Calculated properties

When HgHBr (P1) is calculated with PET-OMAD-S+D3(BJ) (machine-learned potential), the frequency of the lowest Γ-point optical mode (negative values denote imaginary frequencies) is -67.81 cm⁻¹.

When Y4GaAlO (Cmcm) is calculated with DFT-r2SCAN, the absorption cross section per unit volume of a small sphere in water from 400 to 700 nm is 23 μm²/μm³ and the absorption cross section per unit volume of a small sphere in water from 700 to 1350 nm is 5.8 μm²/μm³.

When marcasite CoS2 is calculated with DFT-r2SCAN, the volume is 14.4 Å^3/atom. Measurements on CoS2 (Pa-3) find a volume of 14.16 Å³/atom (295 K, diffraction).

When CdCr2S4 thiospinel is calculated with B3LYP, the lattice constant a is 10.427 Å. Experiment gives it a = 10.21 Å (spinel).

We ran r2SCAN+rVV10 with HSE06 band edges on a ZrC (100) contact to monolayer BiOBr (remark: this method failed a lab check: a barrier's change between two contacts, against spectra) and found that its p-SBH is 3.56 eV.

When CsPO2N2H4 (P4_32_12) is calculated with DFT-r2SCAN (remark: without LO-TO splitting), the maximum zone-center phonon frequency (no LO-TO splitting) is 3473 cm⁻¹.

When Cu2AsS3 (Cc) is calculated with DFT-r2SCAN, the average Cu Bader charge is 0.60 e, the average As Bader charge is 0.87 e and the average S Bader charge is -0.69 e.

When Y2GeO5 (C2/m) is calculated with DFT-r2SCAN, the formation enthalpy is -3.12 eV atom⁻¹.

We ran DFT-r2SCAN on Zn5Al (P4/mmm) and found that its main component V_zz of the EFG tensor at Al is 0.90 ×10²¹ V/m², its EFG asymmetry (Al) is 0.00, its magnitude of C_Q(Al) is 3.21 MHz and its highest pure quadrupole resonance frequency of aluminum is 0.962 MHz.

When La8PtCu2 (C2/m) is calculated with DFT-r2SCAN, the density of states at the Fermi energy is 0.88 per eV per atom.

When CsCa3Nb8O16 (P2/c) is calculated with DFT-r2SCAN, the surface energy weighted by Wulff facet area fractions is 0.72 J/m², the surface area fraction of the dominant form on the equilibrium crystal shape is 69 %, the equilibrium morphology flatness is 4.03, the crystal elongation from the Wulff construction is 1.05, the equilibrium morphology sphericity is 0.65 and the formation energy of a 5-nanometer particle is -2.715 eV atom⁻¹.

We ran r2SCAN+U+rVV10 on MoCl5 (P-1) and found that its average Mo Bader charge is 2.13 e and its average Cl Bader charge is -0.43 e.

When Mo on Sn's site in rutile SnO2 (P42/mnm) is calculated with r2SCAN with HSE06 band edges (remark: further charges may be stable), the E(2+/+) - E_VBM is 1.43 eV and the E_CBM - E(2+/+) is 1.41 eV.

We ran r2SCAN+rVV10 with HSE06 band edges on a gallium monovacancy in MgGa2SnAs4 (I-42m) (remark: further charges may be stable) and found that its emission FWHM at room temperature for hole capture in charge state -1 is 0.28 eV.

We ran r2SCAN+rVV10 on C8H5NO3 (P21/c) and found that its m_e* (2° from [001]) is 3.6 m0, its effective mass of electrons along the crystallographic b axis is 4.4 m0 and its effective electron mass at 2° to the a* axis is 16 m0.

When BaMgPb11 (C2/m) is calculated with r2SCAN+rVV10, the volume is 31.6 Å^3/atom.